Simulation summary

Calculations on NaLi₂SrCaPN₄ [P2₁, monoclinic] with an estimate of Ce³⁺'s light (r²SCAN+U ΔSCF and a learned potential's force constants, scaled to measurement) yield an est. Ce(III) 5d-to-4f transition energy in emission of 1.58 eV.
Calculations on IrPtZn4Si2 [P-6m2] with r²SCAN yield a distance between the nearest iridium and silicon atoms of 2.37 Å, a distance between the nearest platinum and silicon atoms of 2.37 Å, a distance between the nearest iridium and zinc atoms of 2.62 Å and a NN Zn–Zn separation of 2.68 Å.
Calculations on CoRuS₂ [P4̄m2, tetragonal] with r²SCAN+rVV10 yield a magnitude of e²qQ/h at the Ru site of 8.68 MHz, a highest Ru NQR frequency of 2.60 MHz, an EFG Vzz (S) of -4.71 ×10²¹ V/m², an electric field gradient asymmetry η at the sulfur nucleus of 0.05, a magnitude of e²qQ/h at the S site of 7.91 MHz and a highest S NQR frequency of 3.96 MHz.
With r²SCAN+rVV10, we obtain for Pnma Ni2Si(001) on I-42d CuPN2(110) a shortest nearest-neighbor distance across the interface of 1.77 Å and a potential step due to the interface dipole of -0.57 eV.
With OFR2, we obtain for In4GaAs5 [I-4] (on the lattice of In4GaP5) a calculated band gap Eg of 0.54 eV. When In0.8Ga0.2As (alloy, zinc blende, F-43m) is measured, the band gap is 0.55 eV (film, 77 K, photoluminescence).
With r²SCAN shifted to the HSE06 gap with spin–orbit coupling, we obtain for RbYbI₃ [Pnma, orthorhombic] a calculated offset of the absorption onset above the band gap of 0.00 eV, a photon energy at which the direct absorption coefficient reaches 10 μm⁻¹ of 3.33 eV, a direct absorption coefficient at 589 nm of 0.00 per μm and an ideal PCE at 0.5 μm absorber thickness (direct transitions only) of 10.1 %.
With HSE06, we obtain for TlAsF₆ (thallium(I) hexafluoroarsenate) [R3̄, rhombohedral] a high-frequency dielectric constant of 2.31, a refractive index n of 1.52, a birefringence Δn of 0.019, a reflectance R (hν < Eg) of 0.042 and an electronic polarisability of 8.78 Å³ per formula unit.
Calculations on wurtzite beryllium monosulfide [P6₃mc, hexagonal] (temp. 600 K) with r²SCAN yield an upper cut-off frequency enclosing 50% of the integrated spectral thermal conductivity κ(ω) of 157 cm-1 and an upper cut-off frequency enclosing 90% of the integrated spectral thermal conductivity κ(ω) of 267 cm-1.
Calculations on K₄Mn₃Cl₁₀ [I4/mmm, tetragonal] with r²SCAN+U+rVV10 yield a ΔE_hull of 21 meV/atom and a density ρ of 2.54 g cm⁻³.
With r²SCAN+rVV10, we obtain for C₁₃H₉CdNO₄ [C2/c, monoclinic] a distance between the nearest hydrogen and carbon atoms of 1.08 Å, a distance between the nearest carbon and oxygen atoms of 1.26 Å, a distance between the nearest nitrogen and carbon atoms of 1.34 Å, a NN C–C separation of 1.38 Å and a distance between the nearest nitrogen and cadmium atoms of 2.29 Å.
With r²SCAN+rVV10, we obtain for a Cu(100)/CsHgF₃(100) junction a shortest nearest-neighbor distance across the interface of 2.01 Å and a potential step due to the interface dipole of 0.154 eV.
With r²SCAN, we obtain for WMnNi₁₄ [P4/mmm, tetragonal] a μ0M of 0.74 T and an electron spin polarisation at εF of -63 %.
Calculations on SrCa₂Rh₆P₆ [Immm, orthorhombic] with PBEsol+DMFT at 600 K with a fixed double counting yield a spectral weight on magnetic ions normalised to the total at the poorer edge of the DMFT energy gap, assigned 0 if there is no gap or a broad band sets it of 0.00 %.
Calculations on Ir₇Ni [Fm3̄m, cubic] (+3% strain along [110], no Poisson relaxation) with r²SCAN yield a total magnetic moment per atom of 0.33 μB per atom.
With HSE06, we obtain for BaCaF5 [Pmmm] a calculated band gap Eg of 0.00 eV.
Calculations on HfFe₅P₃ [P2₁/m, monoclinic] with r²SCAN yield a site-projected magnetic moment of Hf of 0.05 μ_B.
With r²SCAN+rVV10, we obtain for In₂HfBr₆ [R3̄, rhombohedral] an effective mass of electrons of 2.20 m0.
With r²SCAN, we obtain for Ta₃Pd₂Pt₂ [Cmmm, orthorhombic] a C_abs/V of a small sphere in water (400–700 nm) of 14 μm²/μm³ and a C_abs/V of a small sphere in water (700–1350 nm) of 4.1 μm²/μm³.
Calculations on BaPdSb3 [Cmcm] with r²SCAN+rVV10 yield a mean net atomic charge of Ba from Bader analysis of 1.32 e, a mean net atomic charge of Pd from Bader analysis of -0.62 e and a mean net atomic charge of Sb from Bader analysis of -0.23 e.
Calculations on SrTh(PO₄)₂ [C2, monoclinic] with r²SCAN shifted to the HSE06 gap yield a refractive index at 589 nm nearly parallel to a* of 1.68, a n (E ∥ b, λ = 589 nm) of 1.71 and a 589 nm refractive index for polarization 4° off the c-axis of 1.73.
With r²SCAN, we obtain for hcp praseodymium a ΔE_hull of 26 meV/atom and a density ρ of 6.25 g cm⁻³. Experimentally, Pr (double hexagonal, P63/mmc) has a density of 6.772 g/cm³ (298 K).
With HSE06, we obtain for IrNiCu2 [P4mm] (remark: without LO-TO splitting) a highest Γ-point phonon frequency of 258 cm-1.
With r²SCAN, we obtain for Mg₂TaN₃ [Cmc2₁, orthorhombic] a mean net atomic charge of Mg from Bader analysis of 1.71 e, a mean net atomic charge of Ta from Bader analysis of 2.46 e and a mean net atomic charge of N from Bader analysis of -1.96 e.
Calculations on a P-for-C substitution (site 2 of 2) in Ta₄AlC₃ MAX phase (dopant: P, 4.17%) with PBEsol yield a density of states N(E) averaged over approximately EF ± 0.4 eV of 0.325 states/eV per atom.